At the DFT-r2SCAN level, Pt2Rh4Mo (P1, No. 1) shows an energy above hull of 33 meV/atom, a cohesive energy of 5.73 eV/atom, a states at Fermi level of 0.84 per eV per atom, an unenhanced Sommerfeld coefficient of 13.86 mJ/(mol K²), a density of 14.83 g/cm³ and a formation energy with spin-orbit coupling of -0.190 eV/atom.
At the DFT-r2SCAN level, SrCaSn (P63/mmc) shows an energy above hull of 66 meV/atom, a cohesive energy of 3.12 eV/atom, a states at Fermi level of 0.08 per eV per atom, an unenhanced Sommerfeld coefficient of 0.60 mJ/(mol K²), a density of 4.09 g/cm³ and a formation energy with spin-orbit coupling of -0.743 eV/atom.
According to PBEsol+DMFT, GaCoSc2Ge (C2/m, No. 12) (using the Sc2CoSiGe cell parameters) has an electronic heat capacity coefficient γ of 9.195 mJ/(mol K²).
According to PBEsol+DMFT, Mn3BaAs3 (P63/m, No. 176) has an electronic heat capacity coefficient γ of 55.405 mJ/(mol K²).
At the r2SCAN+rVV10 level, Sc3NaCl8 (R-3m, No. 166) shows an energy above hull of 20 meV/atom, a cohesive energy of 4.34 eV/atom, a states at Fermi level of 0.25 per eV per atom, an unenhanced Sommerfeld coefficient of 7.1 mJ/(mol K²) and a density of 2.59 g/cm³.
At the r2SCAN, quasi-harmonic to first order, at constant pressure, with the electrons' part, if any level, moganite (silica) (SiO2) shows a heat capacity at constant pressure at 300 K by r2SCAN of 44.4 J/(mol K). Experimentally, SiO2 (α) has a heat capacity of 44.43 J/(mol K) (298 K).
According to DFT-r2SCAN, Ag4Mg3Sc2 (P-3m1, No. 164) has an energy above hull of 30 meV/atom, a cohesive energy of 2.95 eV/atom, a states at Fermi level of 0.57 per eV per atom, an unenhanced Sommerfeld coefficient of 12.15 mJ/(mol K²) and a density of 5.67 g/cm³.
According to DFT-r2SCAN, K3Rb2TeO6 (C2/m, No. 12) has an energy above hull of 81 meV/atom, a cohesive energy of 3.40 eV/atom, a states at Fermi level of 0.80 per eV per atom, an unenhanced Sommerfeld coefficient of 22.7 mJ/(mol K²), a density of 3.77 g/cm³ and a formation energy with spin-orbit coupling of -1.443 eV/atom.
At the DFT-r2SCAN level, Bi3Pd12Ti (P4/mmm, No. 123) shows an energy above hull of 30 meV/atom, a cohesive energy of 4.11 eV/atom, a states at Fermi level of 0.73 per eV per atom, an unenhanced Sommerfeld coefficient of 27.5 mJ/(mol K²), a density of 12.18 g/cm³ and a formation energy with spin-orbit coupling of -0.281 eV/atom.
According to DFT-r2SCAN, eta-Fe3Mo3N (Fd-3m, No. 227) has an energy above hull of 26 meV/atom, a cohesive energy of 5.23 eV/atom, a states at Fermi level of 0.78 per eV per atom, an unenhanced Sommerfeld coefficient of 12.81 mJ/(mol K²) and a density of 8.99 g/cm³.
According to DFT-r2SCAN, Pd3AgF9 (C2/c, No. 15) has an energy above hull of 103 meV/atom, a cohesive energy of 3.11 eV/atom, a states at Fermi level of 0.16 per eV per atom, an unenhanced Sommerfeld coefficient of 4.9 mJ/(mol K²) and a density of 4.94 g/cm³.
At the DFT-r2SCAN level, Ti5InSe8 (C2/m, No. 12) shows an energy above hull of 11 meV/atom, a cohesive energy of 4.54 eV/atom, a states at Fermi level of 0.36 per eV per atom, an unenhanced Sommerfeld coefficient of 11.9 mJ/(mol K²) and a density of 5.40 g/cm³.
According to DFT-r2SCAN, TiNbGaC (P-6m2) has an energy above hull of 0.0 meV/atom, a cohesive energy of 6.15 eV/atom, a states at Fermi level of 0.31 per eV per atom, an unenhanced Sommerfeld coefficient of 2.88 mJ/(mol K²) and a density of 6.62 g/cm³.
According to DFT-r2SCAN, Au6PtPd3 (P21/m, No. 11) has an energy above hull of 29 meV/atom, a cohesive energy of 3.92 eV/atom, a states at Fermi level of 0.40 per eV per atom, an unenhanced Sommerfeld coefficient of 9.4 mJ/(mol K²), a density of 17.13 g/cm³ and a formation energy with spin-orbit coupling of -0.073 eV/atom.
According to DFT-PBEsol, B2PN (I-42d, No. 122) has a heat capacity at constant pressure at 300 K of 49.96 J/(mol K), an entropy at 298.15 K of 28.496 J/(mol K), a long-wavelength refractive index (mean over directions) of 2.804 and a birefringence (extraordinary less ordinary index) of -0.007.
According to first-order quasi-harmonic phonons in HSE06 (with r2SCAN's k-mesh correction), 2H-copper aluminum oxide (CuAlO2) (P63/mmc, No. 194) has a mean linear thermal expansion at 300 K by HSE06 of 6.2 10⁻⁶/K, a mean linear thermal expansion from 300 to 1000 K by HSE06 of 8.1 10⁻⁶/K, a mean Grüneisen parameter at 300 K by HSE06 of 1.09, a thermal pressure coefficient at 300 K by HSE06 of 3.20 MPa/K, a Reuss bulk modulus at 300 K by HSE06 of 169.6 GPa and a heat capacity at constant pressure at 300 K by HSE06 of 71.2 J/(mol K). In the lab, CuAlO2 (R-3m) shows a bulk modulus of 200 GPa (high-pressure X-ray diffraction). In the lab, CuAlO2 (delafossite, R-3m) shows a linear thermal expansion coefficient of 11.2 10⁻⁶/K (along a, 298 to 1273 K).
According to DFT-r2SCAN, dicobalt nitride (Co2N) (Cmmm, No. 65) has an energy above hull of 204 meV/atom, a cohesive energy of 4.55 eV/atom, a states at Fermi level of 0.28 per eV per atom, an unenhanced Sommerfeld coefficient of 2.01 mJ/(mol K²) and a density of 7.81 g/cm³. Experiment gives Co2N (Pnnm) a density of 7.66 g/cm³ (X-ray density).
According to PBEsol+DMFT, Co2BaO6 (P-31m, No. 162) has an electronic heat capacity coefficient γ of 54.954 mJ/(mol K²).
At the PBEsol+DMFT level, C54-titanium disilicide (TiSi2) shows an electronic heat capacity coefficient γ of 2.883 mJ/(mol K²). Experiment gives it a Sommerfeld coefficient of 3.36 mJ/(mol K²) (face-centred orthorhombic, single crystal, low-temperature heat capacity).
At the PBEsol+DMFT level, Mo2GeSi3 (P4/mmm, No. 123) shows an electronic heat capacity coefficient γ of 1.014 mJ/(mol K²).
At the DFT-r2SCAN level, Al2InY6 (Immm, No. 71) shows an energy above hull of 11 meV/atom, a cohesive energy of 4.20 eV/atom, a states at Fermi level of 0.58 per eV per atom, an unenhanced Sommerfeld coefficient of 12.33 mJ/(mol K²) and a density of 4.54 g/cm³.
According to DFT-r2SCAN, Hf4CN (I41md, No. 109) has an energy above hull of 38 meV/atom, a cohesive energy of 7.35 eV/atom, a states at Fermi level of 0.42 per eV per atom, an unenhanced Sommerfeld coefficient of 6.00 mJ/(mol K²), a density of 12.95 g/cm³ and a formation energy with spin-orbit coupling of -1.044 eV/atom.
According to DFT-r2SCAN, L12 GaFe3 has an isochoric heat capacity (50 K) of 15.2 J/(mol K), an isochoric heat capacity (100 K) of 51.6 J/(mol K), an isochoric heat capacity (200 K) of 82.8 J/(mol K), an isochoric heat capacity (298 K) of 91.6 J/(mol K), an isochoric heat capacity (600 K) of 97.6 J/(mol K) and an isochoric heat capacity (1000 K) of 98.8 J/(mol K).
At the r2SCAN+U level, MoAlSc2O6 (R3, No. 146) shows an isochoric heat capacity (50 K) of 12 J/(mol K), an isochoric heat capacity (100 K) of 54 J/(mol K), an isochoric heat capacity (200 K) of 137 J/(mol K), an isochoric heat capacity (298 K) of 184 J/(mol K), an isochoric heat capacity (600 K) of 229 J/(mol K) and an isochoric heat capacity (1000 K) of 242 J/(mol K).